DFT results

Within PBEsol, triclinic Er5Sc11O24 (space group P-1, No. 2) (remark: 4f levels left out) is found to have a computed band gap of 3.97 eV.

Within PBEsol, rhodium (at 15 GPa) is found to have a computed band gap of 0.00 eV. In experiments on Rh (Fm-3m) at ambient pressure, the band gap is 0 eV (a metal, no gap).

orthorhombic BeHCl (space group P212121, No. 19) was studied in r2SCAN, where its computed band gap equals 6.63 eV.

B1 potassium bromide was studied in HSE06@PBE, where its computed band gap equals 5.59 eV. Measurements on KBr (Fm-3m) find a band gap of 7.4 eV (rock salt, mostly low-temperature values).

Within r2SCAN, C54 TiSi2 (space group Fddd) (+2% biaxial strain in the (001) plane, other dimensions held) is found to have a computed band gap of 0.00 eV. Measurements on unstrained TiSi2 (face-centred orthorhombic, Fddd) find a band gap of 0 eV (a metal, no gap).

Within r2SCAN, tetragonal BaMgTiO4 (space group I-4, No. 82) is found to have a computed band gap of 5.12 eV.

The (110) surface plane of gallium arsenide (6.0 Å film) was studied in PBE+D3(BJ), where its computed band gap equals 0.24 eV. Measurements on bulk GaAs (zincblende, F-43m) find a band gap of 1.42 eV (300 K, spectroscopic ellipsometry).

Within PBE0@PBE, antifluorite K2Se (space group Fm-3m) (at 3 GPa) is found to have a computed band gap of 4.10 eV.

LiI (space group P63mc) (+3% shear strain between [11-20] and [0001]) was studied in HSE06@PBE, where its computed band gap equals 5.27 eV. As measured, LiI (P63mc) has an optical gap of 6.12 eV (film, exciton spectrum).

Within HSE06@PBE, zinc-blende BeS (space group F-43m) is found to have a computed band gap of 4.05 eV. As measured, it has a band gap of 5.5 eV.

tetragonal KLiS (space group P4/nmm, No. 129) was studied in HSE06, where its computed band gap equals 4.26 eV.

BaHAt (space group P4/nmm) was studied in DD-RSH-CAM with spin-orbit coupling, where its computed band gap equals 3.51 eV.

Within HSE06, ZnB28N28 (space group P321) is found to have a computed band gap of 4.57 eV.

Within HSE06, trigonal InGeTe3 (space group P-31m, No. 162) is found to have a computed band gap of 1.05 eV.

Within r2SCAN, tetragonal LaCuSb2 (space group P4/nmm, No. 129) is found to have a computed band gap of 0.00 eV. As measured, it has a band gap of 0 eV (a metal, no gap).

Within HSE06, NiAs-type CrSe (space group P63/mmc) is found to have a computed band gap of 0.00 eV.

ScAlN2 (space group P-4m2) (+1.5% biaxial strain in the (100) plane, other dimensions held) was studied in HSEsol, where its computed band gap equals 3.37 eV.

monoclinic BaSi3O7 (space group C2, No. 5) was studied in r2SCAN, where its computed band gap equals 5.11 eV.

tetragonal thallium tetrafluoroaluminate (space group P4/mmm, No. 123) was studied in HSE06, where its computed band gap equals 5.46 eV.

orthorhombic GeSi2O6 (space group C222, No. 21) was studied in PBE, where its computed band gap equals 4.38 eV.

Within HSE06, monoclinic Rb2CaSnO4 (space group P2/m, No. 10) is found to have a computed band gap of 3.57 eV.

Within HSE06@PBE, CuAu-type InGaP2 is found to have a computed band gap of 1.75 eV. When Ga0.5In0.5P (alloy, F-43m) is measured, the band gap is 1.9 eV (298 K, direct, random alloy (disordered Ga/In)).

Within r2SCAN, rhombohedral Y2Au4ZnIn (space group R-3m, No. 166) is found to have a computed band gap of 0.00 eV.

antifluorite rubidium sulfide (space group Fm-3m, No. 225) was studied in GW (G₀W₀@PBE), where its computed band gap equals 3.59 eV.

cubic Na3Li5O4 (space group P-43m, No. 215) was studied in HSE06@PBE, where its computed band gap equals 5.03 eV.

Within PBEsol, antifluorite magnesium germanide (at 3 GPa) (remark: doubtful: the gap is so narrow that the bands may be crossed or inverted) is found to have a computed band gap of 0.03 eV. When Mg2Ge (Fm-3m) at ambient pressure is measured, the band gap is 0.57 eV (0 K, indirect).

Within HSE06, hexagonal LuAgO2 (space group P63/mmc, No. 194) is found to have a computed band gap of 3.55 eV.

AgSnCl3 (space group R3c) was studied in DD-r2SCANH with spin-orbit coupling, where its computed band gap equals 4.94 eV.

orthorhombic arsenic trioxide (space group Ima2, No. 46) was studied in PBE, where its computed band gap equals 1.90 eV. Experiment gives As2O3 (monoclinic, P21/c) a band gap of 4.0 eV.

Within HSE06@PBE, trigonal CdZnSe2 (space group P3m1, No. 156) is found to have a computed band gap of 1.62 eV. In experiments on CdZnSe2 (alloy, F-43m), the band gap is 2.1 eV (experimental value quoted from Adachi's 2009 compilation).

Within r2SCANh, wolframite-type gallium tantalate (space group P2/c, No. 13) is found to have a computed band gap of 5.00 eV. Experimentally, it has a band gap of 4.61 eV (powder, diffuse reflectance).

Within HSE06, monoclinic LiLaO(OH)2 (space group P21/m, No. 11) is found to have a computed band gap of 4.28 eV.